DFT results

Calculations on LaYPd4Si4 (space group P4/mmm, #123) with r²SCAN yield a volume of 17.6 Å³ per atom.

With r²SCAN+rVV10, we obtain for KUI6 (space group C2/m, #12) a volume of 46.0 Å³ per atom.

Calculations on Li6HfTi2N6 (space group P-3, #147) with r²SCAN yield a volume of 9.3 Å³ per atom.

Calculations on CuC2N2S2 (space group C2/m) with r²SCAN+rVV10 yield a volume of 16.4 Å³ per atom. When CuC2N2S2 (P-1) is measured, the volume is 17.25 Å³/atom (300 K, diffraction).